1. tetragonal Au2 Ge1 La1 Sb1 (space group #129): MACE-MPA-0 (machine-learned potential) formation energy -0.6 eV per atom
2. triclinic Al2 As2 Cs2 O9 (space group #2): DFT (r2SCAN) electron Frohlich coupling 3.69, electron polaron binding 134 meV, electron polaron mass 1.1 m_e, mean longitudinal polar phonon 35 meV
3. triclinic Fe1 O6 Sb1 Tl2 (space group #1): r2SCAN+U states at Fermi level with spin-orbit coupling 0.19 per eV per atom
4. Ca2Cu2Ga (space group C2/c): DFT (r2SCAN) lattice constant a 9.387 Å, lattice constant b 5.602 Å, lattice constant c 7.957 Å, density 4.498 g/cm³, mean distance to the nearest neighbour 2.706 Å, β of the conventional cell 102.2 °
5. cubic Am1 F6 Fr2 K1 (space group #225): DFT (r2SCAN) site moments (Am) 5.37 μB
6. monoclinic Ga1 La1 Se2 (space group #8): r2SCAN+rVV10 volume 25 Å³ per atom
7. In0.0625Ga0.9375As0.8125Sb0.1875/AlAs on GaAs(001): HSE06+SOC electron barrier from the first layer into the second 0.182 eV, hole barrier from the first layer into the second 0.906 eV, computed first layer's gap 0.884 eV, computed second layer's gap 1.971 eV
8. chalcopyrite ZnGeAs2 (space group #122), structure from r2SCAN relaxation: an optimally tuned hybrid with spin-orbit coupling computed least direct gap 0.90 eV; vs experimental value: band gap 1.15 eV (chalcopyrite, at Γ)
9. Cu2InBS4 (space group I-4), holes: r2SCAN+SOC Seebeck coefficient at 900 K (doping 1e+18 per cm³) 826 μV/K, Seebeck coefficient at 900 K (doping 1e+19 per cm³) 629 μV/K, Seebeck coefficient at 900 K (doping 1e+20 per cm³) 430 μV/K, Seebeck coefficient at 900 K (doping 1e+21 per cm³) 232 μV/K
10. rhombohedral C5 Ti8 (space group #166), (0001) surface plane, outermost layer half a layer of C, subsurface 4 Ti: DFT (r2SCAN) work function 4.8 eV
11. monoclinic B4 Hf3 Ta1 (space group #6): DFT (r2SCAN) states at Fermi level with spin-orbit coupling 0.35 per eV per atom, cohesive energy with spin-orbit coupling 7.11 eV/atom
12. B2 AuMg (space group Pm-3m): AM05+SOC volume 17 Å³ per atom; vs experimental value: volume 17.48 Å³/atom (diffraction)
13. monoclinic Ga2O3, titanium dopant on a gallium site adjacent to the gallium vacancy (Ti_Ga–V_Ga): hybrid DFT (HSE06) metastable transition level above valence band (0/-1) 1.82 eV, metastable transition level below conduction band (0/-1) 2.36 eV, metastable transition level above valence band (-1/-2) 1.57 eV, metastable transition level below conduction band (-1/-2) 2.62 eV
14. tetragonal In7 Pt2 Zr1 (space group #139): DFT (r2SCAN) computed band gap 0.0 eV
15. monoclinic Ni3 Sb2 Te2 (space group #12): DFT (r2SCAN) states at the Fermi level 0.55 per eV per atom
16. tetragonal Gd4 O7 S3 Si2 (space group #141): DFT (r2SCAN) field gradient Vzz (Si) -2.62 ×10²¹ V/m², field gradient's asymmetry (Si) 0.97